{"compound": "SrAl2O4", "space_group": "Ama2", "method": "SevenNet-0 (machine-learned potential)", "lowest optical-branch frequency at the BZ center (negative for an imaginary mode) [cm⁻¹]": 29.14}
{"compound": "YScAsSe", "space_group": "#160", "method": "r²SCAN", "R(450 nm) [%]": 33, "R(550 nm) [%]": 27, "R(633 nm) [%]": 26, "R(650 nm) [%]": 26}
{"compound": "P-3m1 Ag2BaS2(0001) on R3m MoS2(0001)", "method": "r²SCAN+rVV10", "separation work [J m-2]": 0.54, "shortest distance across the interface [Å]": 2.58, "interface dipole potential step ΔV [eV]": 0.09}
{"compound": "orthorhombic Rb2S3(100) with a cubic Rb2S(110) overlayer", "method": "r²SCAN+rVV10 with HSE06 band edges", "hole barrier from the film into the substrate [eV]": 0.300, "electron barrier from the substrate into the film [eV]": 0.865}
{"compound": "La2AuZn4Ga3", "space_group": "#115", "method": "r²SCAN", "N(EF) with SOC [per eV per atom]": 0.35}
{"compound": "rock-salt gallium nitride", "space_group": "#225", "system": "+1.5% equibiaxial strain in (110)", "method": "PET-OMat-S (machine-learned potential)", "volume per atom [Å³ per atom]": 10.0, "measured": "unstrained GaN (P63mc): volume 11.52 Å³/atom (diffraction)"}
{"compound": "La4ScGa5", "space_group": "#123", "method": "r²SCAN", "Im ε_inter at ħω = 3 eV": 12, "Im ε_inter at ħω = 5 eV": 6.8}
{"compound": "cubic BP(110) with a body-centered cubic W(110) overlayer", "method": "r²SCAN+rVV10", "shortest distance across the interface [Å]": 2.22, "interface dipole potential step ΔV [eV]": -0.0893}
{"compound": "SrRhBi2", "space_group": "P4/nmm", "system": "(201) surface", "method": "r²SCAN+rVV10", "γ_surf [J m-2]": 0.68}
{"compound": "Pd3Al", "space_group": "R-3m", "method": "HSE", "calculated electronic band gap [eV]": 0.00}
{"compound": "indium(III) telluride", "space_group": "#109", "method": "PET-OMat-S (machine-learned potential)", "lowest optical-branch frequency at the BZ center (negative for an imaginary mode) [cm⁻¹]": 27.48}
{"compound": "zirconium silicate", "space_group": "#119", "method": "HSE", "formation energy [eV per atom]": -3.19, "measured": "ZrSiO4 (phase not stated): formation enthalpy -2022.1 kJ/mol (298 K)"}